DFT results

1. Ni4Si (I4/m): r2SCAN meta-GGA volume 10 Å³/atom
2. CsZnAgSe2 (Cmme): r2SCAN meta-GGA volume 29 Å³/atom
3. ZnPbS2 (Pmn2_1, no. 31), under an applied pressure of 4 GPa: DFT-LDA volume 20 Å³/atom
4. RuRb2Cs2O4 (C2/m, no. 12): r2SCAN meta-GGA volume 23 Å³/atom
5. AgLa3O5 (Pbcm, no. 57): r2SCAN meta-GGA volume 19 Å³/atom
6. PbAgTlF6 (P4_2nm, no. 102): r2SCAN meta-GGA volume 18 Å³/atom
7. Pd5NbAs (P4/mmm, no. 123): r2SCAN meta-GGA volume 16 Å³/atom
8. TcY6I10 (P-1, no. 2): r²SCAN+rVV10 volume 37 Å³/atom
9. Sc2Al (P63/mmc): LAK volume 22 Å³/atom
10. ordered Cd0.75Hg0.25S (R3m, no. 160): SG4 volume 25 Å³/atom
11. HfW2S5Te (Cm, no. 8): PET-MAD-S 1.6+D3(BJ) (machine-learned potential) volume 21 Å³/atom
12. Ag2ZrGa (Pmma): r2SCAN meta-GGA volume 18 Å³/atom
13. ZnIn2Ga2As4Te (Cm): r²SCAN+rVV10 volume 26 Å³/atom
14. SnPtSrSiGe (P4mm, no. 99), 2/2 superlattice: PET-OMAD-S (machine-learned potential) volume 21 Å³/atom
15. V5Mn4Co (P4/mmm): r2SCAN meta-GGA volume 13 Å³/atom
16. Ca2Zn4AlSi3 (C222): HSEsol volume 18 Å³/atom
17. L10 CdPt: GGA-PBEsol volume 17 Å³/atom
18. Zr2InAsTe2 (P-3m1, no. 164): r²SCAN+rVV10 volume 26 Å³/atom
19. β-cobalt pyroarsenate (C2/m, no. 12): r²SCAN+rVV10 volume 12 Å³/atom [observed: Co2As2O7 (P-1): volume 11.81 Å³/atom (295 K, diffraction)]
20. OsRbF6 (R-3, no. 148): AM05 volume 18 Å³/atom
21. Ga4Cu2Fe (I4/mmm, no. 139): r²SCAN+rVV10 (remark: doubtful: a missing or small moment may come from starting with too little spin, or none) volume 14 Å³/atom
22. Tb2PrRb3S6 (C2/m, no. 12): r²SCAN+rVV10 volume 28 Å³/atom
23. NaK2I3 (Immm, no. 71): r²SCAN+rVV10 volume 40 Å³/atom
24. Bi2SnZn (I-42d, no. 122): DFT-LDA volume 33 Å³/atom
25. ordered Ba0.75Sr0.25F2 (I4/mmm, no. 139): r2SCAN meta-GGA volume 19 Å³/atom
26. Zn2MgY3 (P4/mmm, no. 123): r2SCAN meta-GGA volume 24 Å³/atom
27. ordered BeGe0.5Si0.5P2 (I-4, no. 82): HSE06 hybrid DFT volume 17 Å³/atom
28. omeiite (OsAs2): r²SCAN-L volume 17 Å³/atom [observed: volume 16.82 Å³/atom (diffraction)]
29. zinc-blende beryllium oxide, under an applied pressure of 2 GPa: Tersoff (force field) volume 7 Å³/atom [observed: BeO (P63mc) at ambient pressure: volume 6.90 Å³/atom (diffraction)]
30. CdBaSe2O6 (R-3, no. 148): r2SCAN meta-GGA volume 16 Å³/atom [observed: CdBaSe2O6 (Pnma): volume 16.10 Å³/atom (273 K, diffraction)]
31. AuPd4Sc (Cmmm, no. 65): PET-OMAD-S (machine-learned potential) volume 15 Å³/atom
32. SrScIn4O8 (R3m): r2SCAN meta-GGA volume 15 Å³/atom